## CuH3Na (I4/mcm)
r²SCAN, harmonic, at constant volume results
C_v (r2SCAN, harmonic, T = 298 K): 67.0 J/(mol K)

## BaBe2O8P2 (P21/c), element: Ba
a learned potential, harmonic, on a structure that the potential relaxed and DFT didn't results
MLIP ratio of the top to the bottom of the first phonon gap (1 if gapless): 1.02
vibrational zero-point energy calculated with a machine learning force field: 102.7 meV per atom
vibrational contribution to the entropy at T = 298 K (ML potential): 187 J/(mol K)
centroid of the Ba partial VDOS from a machine-learned force field (MLFF): 103 cm^-1
one-dimensional root-mean-square displacement of barium at 298 K (MLIP): 0.085 Å

## 3R-CuInO2
DFT (PBEsol) results
lowest q = 0 optical phonon frequency ν_opt (minus sign if imaginary): 123.5 cm^-1
isotropically averaged linear thermal expansion coefficient (TEC) at 300 K: 4.169 ppm/°C
α_⊥c(300 K): 4.988 ppm/°C
α_c at 300 K: 2.532 ppm/°C
Grüneisen parameter at 300 K: 0.645
molar heat capacity at constant pressure and 300 K: 80.88 J/(mol K)

## FLi, at 5 GPa
PET-OMAD-S (machine-learned potential) results
isotropically averaged linear thermal expansion coefficient (TEC) at 300 K: 28.92 ppm/°C
Grüneisen parameter at 300 K: 1.758
molar heat capacity at constant pressure and 300 K: 41.06 J/(mol K)
entropy S at T = 298.15 K: 32.48 J/(mol K)
expt.: FLi (Fm-3m) at ambient pressure: linear thermal expansion coefficient = 36 10⁻⁶/K, Grüneisen parameter = 1.63 (298 K), heat capacity = 42 J/(mol K) (single crystal, at 273 or 293 K); FLi (cubic, Fm-3m) at ambient pressure: standard entropy = 35.9 J/(mol K) (298 K)

## β-cristobalite-type GeO2 (I-42d)
DFT (PBEsol) results
lowest q = 0 optical phonon frequency ν_opt (minus sign if imaginary): 140.3 cm^-1
molar heat capacity at constant pressure and 300 K: 53.40 J/(mol K)
entropy S at T = 298.15 K: 59.22 J/(mol K)
expt.: GeO2 (hexagonal, P3121): heat capacity = 52.1 J/(mol K); GeO2 (phase not stated): standard entropy = 55.3 J/(mol K) (298 K)

## AlB2-type B2Zr (P6/mmm), at 5 GPa
DFT (PBEsol) results
entropy S at T = 298.15 K: 34.08 J/(mol K)
expt.: B2Zr (P6/mmm) at ambient pressure: standard entropy = 35.9 J/(mol K) (298 K)

## F6NaSb (P312)
a learned potential, harmonic, at constant volume, on a structure that the potential relaxed and DFT didn't results
harmonic phonon heat capacity at 298 K calculated with a machine-learned potential: 161.6 J/(mol K)

## wurtzite TeZn (P63mc), at 3 GPa
DFT (PBEsol) results
lowest q = 0 optical phonon frequency ν_opt (minus sign if imaginary): 32.71 cm^-1
isotropically averaged linear thermal expansion coefficient (TEC) at 300 K: 4.748 ppm/°C
α_⊥c(300 K): 4.677 ppm/°C
α_c at 300 K: 4.889 ppm/°C
Grüneisen parameter at 300 K: 0.606
molar heat capacity at constant pressure and 300 K: 47.90 J/(mol K)
expt.: TeZn (F-43m) at ambient pressure: linear thermal expansion coefficient = 8.3 10⁻⁶/K; TeZn (cubic, F-43m) at ambient pressure: linear thermal expansion coefficient = 8.19 10⁻⁶/K (283 K); TeZn (sphalerite, F-43m) at ambient pressure: heat capacity = 51 J/(mol K) (298 K); TeZn (zincblende, F-43m) at ambient pressure: Grüneisen parameter = 0.07 (low-temperature limit, from thermal expansion)

## hcp Mg (P63/mmc)
PET-OMAD-S (machine-learned potential) results
entropy S at T = 298.15 K: 31.44 J/(mol K)
expt.: standard entropy = 32.51 J/(mol K) (298 K)

## ordered AlP0.75As0.25 (R3m)
DFT (PBEsol) results
lowest q = 0 optical phonon frequency ν_opt (minus sign if imaginary): 67.26 cm^-1
orientationally averaged electronic relative permittivity ε_r,∞: 8.606
isotropically averaged linear thermal expansion coefficient (TEC) at 300 K: 3.333 ppm/°C
Grüneisen parameter at 300 K: 0.500
molar heat capacity at constant pressure and 300 K: 42.12 J/(mol K)
entropy S at T = 298.15 K: 45.18 J/(mol K)

## Ge7Os3 (Im-3m)
PBEsol, quasi-harmonic to first order, at constant pressure, with the electrons' part, if any results
isobaric heat capacity C_p at 300 K (PBEsol): 242 J/(mol K)

## AsBeLi (P4/nmm)
r²SCAN, harmonic, at constant volume results
C_v (r2SCAN, harmonic, T = 298 K): 63.3 J/(mol K)

## Cu2ScY (Fm-3m)
DFT (PBEsol) results
Grüneisen parameter at 300 K: 1.581
molar heat capacity at constant pressure and 300 K: 100.32 J/(mol K)
entropy S at T = 298.15 K: 163.80 J/(mol K)

## LiS2Sc (R-3m)
PBEsol, quasi-harmonic to first order, at constant pressure results
isobaric heat capacity C_p at 300 K (PBEsol): 92.4 J/(mol K)

## B2 CoAl (Pm-3m)
DFT-LDA results
isotropically averaged linear thermal expansion coefficient (TEC) at 300 K: 8.700 ppm/°C
Grüneisen parameter at 300 K: 1.674
molar heat capacity at constant pressure and 300 K: 43.52 J/(mol K)
entropy S at T = 298.15 K: 41.10 J/(mol K)
expt.: standard entropy = 54.4 J/(mol K) (cubic, 298 K)

## MgHfGe (Pnma), element: Ge
a learned potential, harmonic, at constant volume, on a structure that the potential relaxed and DFT didn't results
harmonic phonon heat capacity at 298 K calculated with a machine-learned potential: 69.3 J/(mol K)

## AsSbTa (C2/m)
PBEsol, quasi-harmonic to first order, at constant pressure results
isobaric heat capacity C_p at 300 K (PBEsol): 72.3 J/(mol K)

## wurtzite BeS (P63mc)
PET-OMAD-S (machine-learned potential) results
lowest q = 0 optical phonon frequency ν_opt (minus sign if imaginary): 154.0 cm^-1
isotropically averaged linear thermal expansion coefficient (TEC) at 300 K: 5.534 ppm/°C
α_⊥c(300 K): 4.826 ppm/°C
α_c at 300 K: 6.949 ppm/°C
Grüneisen parameter at 300 K: 0.724
molar heat capacity at constant pressure and 300 K: 36.32 J/(mol K)
expt.: BeS (F-43m): heat capacity = 34 J/(mol K) (298 K)

## Ge2O7Y2 (P41212)
a learned potential, harmonic, on a structure that the potential relaxed and DFT didn't results
MLIP ratio of the top to the bottom of the first phonon gap (1 if gapless): 1.22
vibrational zero-point energy calculated with a machine learning force field: 72.7 meV per atom
vibrational contribution to the entropy at T = 298 K (ML potential): 204 J/(mol K)

## VAs (P63/mmc)
DFT (PBEsol) results
lowest q = 0 optical phonon frequency ν_opt (minus sign if imaginary): 189.4 cm^-1
isotropically averaged linear thermal expansion coefficient (TEC) at 300 K: 9.258 ppm/°C
α_⊥c(300 K): 12.43 ppm/°C
α_c at 300 K: 2.924 ppm/°C
Grüneisen parameter at 300 K: 1.592
molar heat capacity at constant pressure and 300 K: 46.72 J/(mol K)

## KS2Y (R-3m)
DFT (PBEsol) results
lowest q = 0 optical phonon frequency ν_opt (minus sign if imaginary): 106.7 cm^-1
isotropically averaged linear thermal expansion coefficient (TEC) at 300 K: 14.96 ppm/°C
α_⊥c(300 K): 11.81 ppm/°C
α_c at 300 K: 21.25 ppm/°C
Grüneisen parameter at 300 K: 1.357
molar heat capacity at constant pressure and 300 K: 95.08 J/(mol K)

## BaPtSi3 (I4mm)
PBEsol with the coupling to phonons results
electronic heat capacity coefficient γ_el: 5.88 mJ/(mol K²)
expt.: Sommerfeld coefficient = 5.7 mJ/(mol K²) (BaNiSn3 type, heat capacity)

## NaBeAs (P63/mmc), element: Na
PBEsol, harmonic, at constant volume results
vibrational heat capacity at 298 K from PBEsol harmonic phonon calculations: 63.6 J/(mol K)

## NaBe4P3 (Amm2), element: Na
a learned potential, harmonic, on a structure that the potential relaxed and DFT didn't results
MLIP ratio of the top to the bottom of the first phonon gap (1 if gapless): 1
vibrational zero-point energy calculated with a machine learning force field: 62.5 meV per atom
vibrational contribution to the entropy at T = 298 K (ML potential): 155.2 J/(mol K)
centroid of the Na partial VDOS from a machine-learned force field (MLFF): 139 cm^-1

## Hf3O8Sn (Immm)
DFT (PBEsol) results
isotropically averaged linear thermal expansion coefficient (TEC) at 300 K: 2.684 ppm/°C
Grüneisen parameter at 300 K: 0.671
molar heat capacity at constant pressure and 300 K: 231.0 J/(mol K)
entropy S at T = 298.15 K: 239.2 J/(mol K)
expt.: Hf3O8Sn (alloy, Pbcn): linear thermal expansion coefficient = 4 10⁻⁶/K (303 to 1073 K, approximate mean over 30 to 800 degC)

## Li7B2 (P-6m2)
PBEsol, harmonic, at constant volume results
vibrational heat capacity at 298 K from PBEsol harmonic phonon calculations: 177.3 J/(mol K)

## InSbSe2 (R3m)
a learned potential, harmonic, at constant volume, on a structure that the potential relaxed and DFT didn't results
harmonic phonon heat capacity at 298 K calculated with a machine-learned potential: 98.0 J/(mol K)

## WAl5 (P6322)
DFT (PBEsol) results
lowest q = 0 optical phonon frequency ν_opt (minus sign if imaginary): 115.8 cm^-1
isotropically averaged linear thermal expansion coefficient (TEC) at 300 K: 9.885 ppm/°C
α_⊥c(300 K): 10.23 ppm/°C
α_c at 300 K: 9.201 ppm/°C
Grüneisen parameter at 300 K: 1.633
molar heat capacity at constant pressure and 300 K: 134.28 J/(mol K)

## chalcopyrite AgAlSe2
PET-OMAD-S (machine-learned potential) results
lowest q = 0 optical phonon frequency ν_opt (minus sign if imaginary): 22.79 cm^-1
isotropically averaged linear thermal expansion coefficient (TEC) at 300 K: 7.054 ppm/°C
Grüneisen parameter at 300 K: 0.781
molar heat capacity at constant pressure and 300 K: 93.16 J/(mol K)
entropy S at T = 298.15 K: 153.36 J/(mol K)

## MnO6Pt3 (Cmmm)
PBEsol, harmonic results
upper bound over lower bound of the lowest phononic bandgap from DFT-PBEsol (taken as 1 without a gap): 1
harmonic ZPVE at the GGA-PBEsol level: 69.2 meV per atom
vibrational entropy at 298 K (PBEsol): 191 J/(mol K)
vibrational heat capacity at 298 K from PBEsol harmonic phonon calculations: 186 J/(mol K)

## MgHgZnTe3 (P3m1)
DFT (PBEsol) results
lowest q = 0 optical phonon frequency ν_opt (minus sign if imaginary): 20.59 cm^-1
isotropically averaged linear thermal expansion coefficient (TEC) at 300 K: 5.335 ppm/°C
Grüneisen parameter at 300 K: 0.535
molar heat capacity at constant pressure and 300 K: 144.48 J/(mol K)
entropy S at T = 298.15 K: 268.38 J/(mol K)

## PTa (I41md)
DFT (PBEsol) results
isotropically averaged linear thermal expansion coefficient (TEC) at 300 K: 4.967 ppm/°C
Grüneisen parameter at 300 K: 1.414
molar heat capacity at constant pressure and 300 K: 43.32 J/(mol K)
entropy S at T = 298.15 K: 48.38 J/(mol K)